DFT results

We ran DFT (PBEsol) on Pb4SSeTe2 (R-3m) and found that its E_form is -0.45 eV/atom.
When Ga5Al3Sb2As6 (Amm2) is calculated with PET-OMAD-S (machine-learned potential), the E_form is -0.28 eV/atom.
We ran r²SCAN+rVV10 on monoclinic C2H4N4O2S2 (P21/c) and found that its E_form is -0.25 eV/atom.
We ran r²SCAN+U on rhombohedral Mn2Ti3Nb(PO4)6 (R3) and found that its E_form is -2.72 eV/atom.
We ran DFT (r2SCAN) on monoclinic NaLi6IrO6 (C2/m) and found that its E_form is -1.73 eV/atom.
We ran DFT (r2SCAN) on Mg4Hf3V2N9 (C2/m) and found that its E_form is -1.47 eV/atom.
When V6MoCr5 (Cmmm) is calculated with DFT (r2SCAN), the E_form is 0.02 eV/atom.
We ran DFT (r2SCAN) on hexagonal ScMo13P9 (P-6m2) and found that its E_form is -0.62 eV/atom.
We ran rVV10 on tetragonal YbPO4 (I41/amd) and found that its E_form is -2.86 eV/atom. Measurements on it find a formation enthalpy of -1937 kJ/mol (powder, 298 K, oxide-melt drop solution calorimetry).
We ran DFT (r2SCAN) on rhombohedral SrCaRhGa (R3m) and found that its E_form is -0.53 eV/atom.
When a random mixed crystal of Mo(Se0.111S0.889)2 (P63/mmc) is calculated with r²SCAN+rVV10, the E_form is -0.96 eV/atom.
When triclinic Ba4Sr2Y3Sb3O18 (P1) is calculated with DFT (r2SCAN), the E_form is -2.94 eV/atom.
We ran rVV10 on rhombohedral Zr3Te5Se (R3) and found that its E_form is -0.92 eV/atom.
When orthorhombic BaPb4S5 (Immm) is calculated with r²SCAN+rVV10, the E_form is -1.02 eV/atom.
We ran r²SCAN+U on hexagonal ordered Cs0.25Rb0.75VF3 (P63/mmc) and found that its E_form is -3.02 eV/atom.
We ran SG4 on MoNb2Se3Te3 (P3m1) (remark: doubtful: it includes the strain energy of another functional's geometry) and found that its E_form is -0.54 eV/atom.